Compound & Space group & Case & Functional & Remark & Result & expt. \\
\hline
CdZnS$_2$ & P3m1, no. 156 & - & PBE0@PBE & - & calculated bandgap energy 3.1 eV & - \\
Ba$_2$SnS$_4$ & Pna2$_1$, no. 33 & Mössbauer hyperfine parameters of 119Sn & r2SCAN+rVV10 & - & site-averaged isomer shift δ$_{IS}$ (CaSnO$_3$ or SnO$_2$ reference) 1.23 mm/s & - \\
hexagonal ZnO (0001)A/orthorhombic Ca$_2$SnO$_4$ (010) junction & - & - & r2SCAN+rVV10 with HSE06 band edges & - & valence band lineup (ZnO measured from Ca$_2$SnO$_4$) 0.262 eV; conduction band lineup (ZnO measured from Ca$_2$SnO$_4$) -1.69 eV & - \\
VAs2 & C2/m & - & r2SCAN with spin–orbit coupling & The undoped crystal's own electrons and holes change the coefficient by 10 μV/K or more up to 10²¹ per cm³ at 300 K, up to 10²¹ at 600 K and up to 10²¹ at 900 K, and the second set's often at heavier doping and lower temperature too. Those values, of which some even have their sign reversed, hang on the overlap, and on giving electrons and holes the same relaxation time. r2SCAN can close a real gap. HSE06 gives these bands no gap & thermopower S at 300 K (undoped, direction of third-highest electrical conductivity) 22 μV/K; thermopower S at 600 K (undoped, direction of third-highest electrical conductivity) 35 μV/K; thermopower S at 900 K (undoped, direction of third-highest electrical conductivity) 46 μV/K & - \\
Ni$_{12}$Pt$_2$Ge$_7$ & P$\bar{6}$, no. 174 & - & r2SCAN & - & D(E$_F$) 0.36 per eV per atom & - \\
NaLiRaSnSe$_4$ & I$\bar{4}$, no. 82 & +2.4% uniaxial strain along [001] & PBEsol & - & volume 29 Å3/atom & - \\
HfTiWAl$_2$Ga & Cm, no. 8 & 1 + 1 superlattice & PBEsol & - & B$_0$ 151 GPa & - \\
Ba2Cu3InGe4 & P-4m2 & - & r2SCAN & metallic, and in good metals electrons carry most of the heat & Pugh's ratio B/G 1.77; P-wave velocity V$_P$ 4.13 km/s; sound velocity v$_T$ (shear mode) 2.35 km/s; v$_m$ 2.61 km/s; θ$_D$ 281 K; lower limit of lattice thermal conductivity 0.64 W/(m K) & - \\
Li$_5$TlO$_4$ & P4$_2$/nmc, no. 137 & missing lithium atom (VLi), site 4d at 0.25 0.25 0.15, in the growth that favours it most & r2SCAN with HSE06 band edges & further charges may be stable & E$_f$(q = +2, E$_F$ = E$_{VBM}$) 0.67 eV; E$_f$(q = +1, E$_F$ = E$_{VBM}$) 1.21 eV; E$_f$(q = 0, E$_F$ = E$_{VBM}$) 1.63 eV; E$_f$(q = -1, E$_F$ = E$_{VBM}$) 2.74 eV & - \\
PbTa$_2$V$_2$O$_{11}$ & R$\bar{3}$m, no. 166 & - & r2SCAN & - & distance to the convex hull 12 meV/atom; cohesive energy E$_c$ 6.37 eV atom⁻¹; crystal density 5.83 g/cm³; ΔE$_f$ with SOC -2.637 eV atom⁻¹ & - \\
SrCa$_2$NAs & P4/mmm, no. 123 & - & WC & - & volume 23 Å3/atom & - \\
Si(SeO$_3$)$_2$ & P2$_1$/c, no. 14 & - & HSE06 & - & calculated bandgap energy 6.2 eV & - \\
pyrochlore Lu$_2$V$_2$O$_7$ & - & - & r2SCAN & - & largest local moment 0.83 μB; μ_0M_s 0.19 T; energy of the lowest non-ferromagnetic order relative to the ferromagnetic state 9 meV per magnetic atom & ordered moment 0.97 μB (powder, for V, 5 K, SQUID saturation moment per V), net moment 0.176 μB/atom (at 5 K, by magnetisation measurements, on a polycrystal) \\
CaRhIn2 & Cmcm & - & r2SCAN & - & width of the hyperbolic region 0.00 eV; mean interband ε″ (800–2500 nm) 29 & - \\
PZT 50/50 (Pb$_2$ZrTiO$_6$) & Cm, no. 8 & mobile holes (h⁺) & r2SCAN with spin–orbit coupling & - & highest power factor normalised by the relaxation time at 300 K 11 ×10¹⁰ W/(m K² s); highest power factor normalised by the relaxation time at 600 K 34 ×10¹⁰ W/(m K² s); highest power factor normalised by the relaxation time at 900 K 53 ×10¹⁰ W/(m K² s) & - \\
BaAuPb$_6$ & P4/mmm, no. 123 & - & PBEsol & - & DOS near E$_F$ (about ±0.4 eV) 0.413 states/eV per atom & - \\
Ga$_8$O$_5$(BO$_4$)(BO$_3$)$_3$ & Cm, no. 8 & - & r2SCAN & - & C11 207 GPa; C12 112 GPa; C13 102 GPa; C22 347 GPa; C23 104 GPa; C33 175 GPa & - \\
Zr$_2$Se$_3$S$_3$ & Pm, no. 6 & - & r2SCAN+rVV10 & - & S–S nearest-neighbor distance 2.08 Å; closest Se–S contact distance 2.22 Å; closest Zr–S contact distance 2.61 Å; closest Zr–Se contact distance 2.74 Å & - \\
Ba$_2$Sr$_3$Ga$_2$ & C2/m, no. 12 & - & r2SCAN & - & volume dependence of the magnetic moment, ∂ln m/∂ln V 0.94; incompressibility K 15.2 GPa & - \\
Ba$_3$Sc$_2$WO$_9$ (10$\bar{1}$1) surface & P$\bar{3}$m1, no. 164 & top layer ScO$_2$, then BaO and, on the other side, top layer BaO, then ScO$_2$ & r2SCAN & - & average surface energy 1.32 J/m^2; energy of occupied surface states above the valence band maximum 0.34 eV; mean tensile surface stress τ (in-plane average) 0.1 N/m & - \\
C$_{12}$H$_{14}$CuN$_4$O$_5$ & C2, no. 5 & - & r2SCAN+rVV10 and HSE06 & - & highest LO frequency of the IR-active modes 3589 cm^-1 & - \\
AgGa2AsSe2 & I-4m2 & Mg on Ga's site, in the growth that favours it most & r2SCAN+rVV10 with HSE06 band edges & further charges may be stable & defect formation energy E^f for a mid-gap Fermi level 0.96 eV & - \\
SmCoSi$_2$ (001) surface & Cmcm, no. 63 & top layer SmCoSi$_2$, then SmCoSi$_2$ & r2SCAN & - & direction-averaged surface stress (tensile positive) 2.0 N/m & - \\
CoCuPd8 & Cmmm & at 3 GPa & EAM (force field) & - & min. optical phonon freq. at Γ (imag. as negative) 87.33 cm^-1 & - \\
sodium gallate (NaGaO$_2$) & Pna2$_1$, no. 33 & - & HSE06 & - & calculated bandgap energy 4.7 eV & - \\
SrCd2UO6 & R3 & - & r2SCAN & - & closest U–O contact distance 2.09 Å; closest Cd–O contact distance 2.22 Å; closest Sr–O contact distance 2.42 Å & - \\
SrPd3Zn9 & C2/m & - & r2SCAN & - & ρλ along the worst axis 16.5 ×10⁻¹⁶ Ω m² & - \\
K2Cd2SSe2 & C2/m & - & PBEsol & - & Debye characteristic temperature from elastic data 154.1 K & - \\
LaVNiP2 & I-4m2 & - & r2SCAN & - & μ_0M_s 0.27 T; electron spin polarisation at ε$_F$ 68 % & - \\
amorphous La60Si40 oxide & - & - & a learned potential & - & density (d) 4.970 g/cm³; atom density 66.368 atoms/nm³; ⟨CN_cation⟩ 5.977 & - \\
Cu3AsS4 & P-43m & Fe substituting for As, 1 in 4 & r2SCAN & - & a 5.242 Å; average of the 4 shortest interatomic distances from the doping site 2.258 Å; volume change per atom -0.965 % & - \\
SrF$_4$ & C2/m, no. 12 & - & r2SCAN & - & C46 7.9 GPa & - \\